Calculated properties

## C6O3N6 (P63/m)
r2SCAN+rVV10 results
formation energy: 0.07 eV/atom

## ZnK4As2 (R-3m)
r2SCAN+rVV10 results
formation energy: -0.57 eV/atom

## Co2As2O7 (Cc)
r2SCAN+U results
formation energy: -1.42 eV/atom

## InWCl6 (F-43m)
vdW-DF3-opt1 results
formation energy: -1.05 eV/atom

## In2Ni3Sb (P6/mmm)
r²SCAN results
formation energy: -0.17 eV/atom

## Pt2EuCeGe4 (Amm2)
r²SCAN results
formation energy: -0.90 eV/atom

## AuSrO2 (C2/m)
HSE06 results
formation energy: -1.53 eV/atom

## Y3C2 (R-3m)
r²SCAN results
formation energy: -0.42 eV/atom

## strontium tetrasulfide (SrS4) (P2/m)
TM results
formation energy: -0.80 eV/atom

## Ca3NF3 (P21/m)
HSE06 results
formation energy: -2.91 eV/atom

## Os2Sr3LiO9 (P-3m1)
r²SCAN results
formation energy: -2.21 eV/atom

## Na3Rb2CsAs2 (R-3m)
LDA results
formation energy: -0.36 eV/atom

## BiCsS2 (R-3m)
HSE06 results
formation energy: -0.78 eV/atom

## barium cyanamide (BaCN2) (R-3c)
r²SCAN results
formation energy: -0.89 eV/atom
measured: BaCN2 (phase not stated): formation enthalpy = -63.6 kcal/mol (298 K)

## IrMgCa2O6 (C2/m)
r²SCAN results
formation energy: -2.30 eV/atom

## ZnTi2N (P63/mmc)
LAK results
remark: doubtful: it includes the strain energy of another functional's geometry
formation energy: -1.06 eV/atom

## BiAu2Mg3 (P4/mmm)
r²SCAN results
formation energy: -0.43 eV/atom

## LaMgAgAl (F-43m)
r²SCAN results
formation energy: -0.29 eV/atom

## Hf0.5Mg0.5B2 (P6/mmm), random-alloy phase
r²SCAN results
formation energy: -0.58 eV/atom

## L12 In3Yb
SevenNet-0 (machine-learned potential) results
formation energy: -0.41 eV/atom

## SnAu2Ba2 (C2/c)
r²SCAN results
formation energy: -0.79 eV/atom

## Rb2Te2 (P63/mmc)
r2SCAN+rVV10 results
formation energy: -1.00 eV/atom

## AuAgTi2 (P2/m), 2/2 superlattice
MACE-MPA-0 (machine-learned potential) results
formation energy: -0.14 eV/atom

## CaMnP4O12 (C2/c)
r2SCAN+U results
formation energy: -2.62 eV/atom

## Al5Pd2Ba (P4mm)
r²SCAN results
formation energy: -0.54 eV/atom

## CdMg2S2Te (Cmc21)
r²SCAN results
formation energy: -1.21 eV/atom

## Sr2HfTcO6 (Fm-3m)
r²SCAN results
formation energy: -3.02 eV/atom

## Cd4PbS5 (R3m)
r²SCAN results
formation energy: -0.71 eV/atom

## LiNbO3-type FeTiO3
PBEsol results
formation energy: -2.24 eV/atom
measured: FeTiO3 (R-3): formation enthalpy = -1237 kJ/mol (298 K, Kubaschewski's thermochemical tables)

## FeCa2O3 (P-3m1)
RPA@r2SCAN results
formation energy: -2.58 eV/atom

## Na3TlO2 (Pnma)
r²SCAN results
formation energy: -1.25 eV/atom

## CdV2Br6 (C2/m)
r2SCAN+D3(BJ) results
formation energy: -1.36 eV/atom